First-principles data

| formula | space group | case | theory | result | experiment |
|---|---|---|---|---|---|
| monoclinic CoTaTe2 | P21/c | - | r²SCAN+rVV10 | largest atomic moment 1.05 μB; magnetisation 0.00 T; lead of parallel spins over the best other order -21 meV per magnetic atom | - |
| CoCl2·2H2O | C2/m | - | r²SCAN+rVV10 | calculated band gap 1.63 eV | - |
| monoclinic MoO3 | Pm | - | derived from perturbation theory for the dielectric response (r²SCAN) | largest principal refractive index 2.44; largest principal Born charge of Mo 9.49 e | - |
| orthorhombic Re3B | Pnma | - | r2SCAN | formation energy -0.21 eV per atom | - |
| chalcopyrite BeGeN2 | - | - | r2SCAN | calculated band gap 3.79 eV | BeGeN2 (Pmc21): band gap = 4.9 eV (powder, diffuse reflectance) |
| BeB3O5F | P1 | - | PBE | density 2.86 g/cm³; energy above competing phases 44 meV/atom; cohesive energy 6.44 eV/atom | - |
| Mg2GeSiN4 | P21 | S substituting for N (site 4 of 4), 1 in 16 | vdW-DF | net spin moment of the cell 1 μB; largest spin moment on one atom 0.315 μB | - |
| tetragonal TlSn2Cl5 | I4/mcm | - | HSE06 | calculated least direct gap 3.83 eV; calculated band gap with spin-orbit coupling 3.70 eV | - |
| fcc Ca | Fm-3m | - | r2SCAN | electron-phonon coupling constant λ 0.125; electrons' mean free path at 300 K 24.51 nm | - |
| Al2PAs | P3m1 | +2.4% biaxial strain in the (11-20) plane | PET-OMat-S+D3(BJ) (machine-learned potential) | energy relative to the unstrained cell 12.35 meV/atom; mean in-plane stress, positive in tension 3.803 GPa | - |
| K3Ag2Au7Se6 | C2/m | - | HSE06 | volume 32.2 Å³ per atom | - |
| hexagonal RbMgH3 | P63/mmc | - | r2SCAN | volume 14.7 Å³ per atom | - |
| rhombohedral Ga2Se3 | R3m | - | r2SCAN | electronic permittivity by r2SCAN 7.94 | Ga2Se3 (phase not stated): electronic permittivity = 8.9 |
| orthorhombic Gd3GaO6 | Cmc21 | - | PBE | calculated band gap 3.22 eV | - |
| hexagonal LaH | P63/mmc | - | PBEsol | resistivity at 300 K 39.1 μΩ cm | - |
| Cu2BeSiS4 | I-42m | temperature: 300, mass of: Be, mass: 65.4 | Boltzmann equation in r²SCAN, with Be's mass set to 65.4 | mean lattice thermal conductivity at 300 K by the Boltzmann equation in r2SCAN, with one element's mass changed 9.89 W/(m K); lattice thermal conductivity in its best direction at 300 K by the Boltzmann equation in r2SCAN, with one element's mass changed 10.04 W/(m K); lattice thermal conductivity in its worst direction at 300 K by the Boltzmann equation in r2SCAN, with one element's mass changed 9.60 W/(m K); ratio of the best direction's lattice thermal conductivity to the worst's at 300 K by the Boltzmann equation in r2SCAN, with one element's mass changed 1.04; mean lattice thermal conductivity with one isotope of each element at 300 K by the Boltzmann equation in r2SCAN, with one element's mass changed 9.96 W/(m K); mean width of the phonons, as a share of their frequency, at 300 K by the Boltzmann equation in r2SCAN, with one element's mass changed 2.0 % | - |